Simulation summary

Sn4Cu4Nd3 in Immm by r²SCAN -> field gradient Vzz (Cu) -1.72 ×10²¹ V/m², field gradient's asymmetry (Cu) 0.67, quadrupole coupling size (Cu) 9.17 MHz, highest NQR line (Cu) 4.92 MHz
Pt6NiMn in P4/mmm by r²SCAN -> largest spin moment within a sphere 4.08 μB
AlBeMgAgTe4 in I-4, temperature: 300, carriers: holes, doping: 19 by r²SCAN -> longitudinal modulus, as AMSET was given it 74 GPa
Mg(0001) deposited on BaWO4(001) by r2SCAN+rVV10 with HSE06 band edges (remark: this method failed a lab check: a barrier's change between two metals on one substrate) -> electron barrier 0.792 eV, hole barrier 5.42 eV
BiInBa2O in P21/m by r2SCAN+rVV10 -> field gradient Vzz (In) -11.0 ×10²¹ V/m², field gradient's asymmetry (In) 0.35, quadrupole coupling size (In) 205 MHz, highest NQR line (In) 33.9 MHz, field gradient Vzz (Bi) -37.6 ×10²¹ V/m², field gradient's asymmetry (Bi) 0.03
BiSiSe3 in R-3, As on Se's site, in the growth that favours it most by r2SCAN+rVV10 with HSE06 band edges -> formation energy with Fermi level in mid gap 0.15 eV
Na3NpO4(OH)2·2H2O in P21/c by r2SCAN shifted to the HSE06 gap -> refractive index at long wavelengths 1.71, electronic permittivity 2.91, refractive index at 589 nm 1.74, birefringence at long wavelengths 0.168, birefringence at 589 nm 0.182, Abbe number 30
Co2FeAl0.25Si0.75 in Fm-3m, random alloy by r²SCAN -> mixing energy -14.1 meV/atom, interaction parameter -0.300 eV per shared site, net spin moment 1.44 μB/atom, density 7.57 g/cm³, volume above Vegard's law -0.1 %
Nb10Ta5Ba2O32 in P-1 by r²SCAN -> volume 12.8 Å³ per atom
GaCd2AgSe4 in I-42m, (100) slab, 12.0 Å film by GGA-PBEsol -> surface energy 0.56 J/m²
Sr3LaBi3 in C2 by r2SCAN+rVV10 -> net magnetic moment 0.00 μB per atom
AlTeS3 in P21/c by r2SCAN+rVV10 -> shear modulus 14.3 GPa, Young's modulus 35.4 GPa, Poisson ratio 0.24, density 3.33 g/cm³, hydrostatic bulk modulus 22.2 GPa, universal anisotropy index 0.79
Ag2BiAlS4 in Pmn21, at 300 K by r²SCAN -> median speed (heat carriers along the worst direction) 0.99 km/s, median lifetime (heat carriers along the worst direction) 13 ps
CdMg3Te3S in R3m by GGA-PBEsol -> bulk modulus 41 GPa
Cu2OF2 in Fddd by r2SCAN+U -> volume 14.5 Å³ per atom
AgPd5As in P4/mmm by r²SCAN -> mean interband ε2 from 800 to 2500 nm 35
C22H17P in P21 by r2SCAN+rVV10 -> electron density of states mass 7.2 m_e, effective density of conduction states at 300 K 4.8e+20 per cm³, distance to the next conduction band 0.00 eV, hole mass 12 m_e, hole density of states mass 8.1 m_e, effective density of valence states at 300 K 5.7e+20 per cm³
C17H18N2S2 in P-1 by HSE -> calculated least direct gap 4.22 eV, calculated band gap with spin-orbit coupling 4.17 eV
InNiMg in P21/m by r²SCAN -> unscreened plasma energy of free electrons 4.83 eV, least unscreened plasma energy over polarisations 3.91 eV, lowest plasmon 12.15 eV, plasmonic quality −ε1/ε2 at 633 nm 0.16, sunlight absorbed by an opaque piece 41 %, daylight through a 10 nm film 32 %
RhMnAs in P-62m by r²SCAN -> largest spin moment within a sphere 3.94 μB [experiment: ordered moment = 3.55 μB (hexagonal Fe2P-type, for Mn, 6 K, neutron diffraction)]
KEu(SO4)F in P-1 by HSE -> calculated band gap 3.15 eV
Mo4Y2O15 in P21/c by r²SCAN -> vibrational free energy (50 K) 71 meV/atom, vibrational free energy (100 K) 69 meV/atom, vibrational free energy (200 K) 57 meV/atom, vibrational free energy (298 K) 38 meV/atom, vibrational free energy (600 K) -55 meV/atom, vibrational free energy (1000 K) -232 meV/atom
ZnMgSeS in R3m, Li atom occupying a Zn lattice site (Li(Zn)) by r2SCAN with HSE06 band edges (remark: further charges may be stable) -> zero phonon line (electron capture at charge 0) 2.42 eV
Zn4NaAs3 in R-3m by r²SCAN -> shear modulus 29.8 GPa, Young's modulus 74.4 GPa, Poisson ratio 0.25, density 5.23 g/cm³, hydrostatic bulk modulus 46.2 GPa, universal anisotropy index 0.92